At the HSEsol level, Tl2TeBr6 in P4/mnc shows a calculated energy gap of 2.67 eV. When Tl2TeBr6 (P4/mnc) is measured, the optical gap is 2.06 eV (optical).
According to r²SCAN+rVV10, SrCaAu2Bi2 in P-3m1 has an EFG tensor eigenvalue V_zz for Sr of 0.92 ×10²¹ V/m², a Sr quadrupolar asymmetry parameter η_Q of 0.00, an absolute value of eQV_zz/h at the strontium nucleus of 6.78 MHz, a frequency of the uppermost Sr NQR line of 1.13 MHz, an EFG tensor eigenvalue V_zz for Ca of 0.31 ×10²¹ V/m² and a Ca quadrupolar asymmetry parameter η_Q of 0.00.
According to WC, Au3CuAg2 in C2/m (-1.5% [010] uniaxial strain) has a calculated energy gap of 0.00 eV.
According to DFT (r2SCAN), Sc2MgRh4Ga in R-3m has a 400–700 nm absorption cross section per volume of a sphere in water in the small-particle limit of 20 μm²/μm³ and a 700–1350 nm absorption cross section per volume of a sphere in water in the small-particle limit of 5.3 μm²/μm³.
At the DFT (r2SCAN) level, CaRuRhAs2 in I-4m2 shows an unscreened free-carrier plasma energy ħω_p of 4.03 eV, a smallest principal Drude plasma energy ħω_p of 3.91 eV, a ħω of the lowest plasmon of 19.24 eV, an α_s (opaque sample) of 49 %, a fraction of daylight transmitted by a 10-nm-thick film of 28 % and a spectral width of the hyperbolic regime of 0.00 eV.
According to r²SCAN+rVV10, ZrGeCl6 in C2/m has an EFG tensor eigenvalue V_zz for Zr of -2.22 ×10²¹ V/m², a Zr quadrupolar asymmetry parameter η_Q of 0.36, an absolute value of eQV_zz/h at the zirconium nucleus of 9.46 MHz, a frequency of the uppermost Zr NQR line of 2.77 MHz, an EFG tensor eigenvalue V_zz for Ge of 4.03 ×10²¹ V/m² and a Ge quadrupolar asymmetry parameter η_Q of 0.30.
According to DFT (r2SCAN), Y2Al3Sn4 in Cmce has a ρλ along the worst axis of 107 ×10⁻¹⁶ Ω m².
At the DFT (r2SCAN) level, BaAg8In4 in I4/mmm shows a reflectivity for light of wavelength 450 nm of 68 %, a reflectivity for light of wavelength 550 nm of 70 %, a reflectivity for light of wavelength 633 nm of 75 % and a reflectivity for light of wavelength 650 nm of 76 %.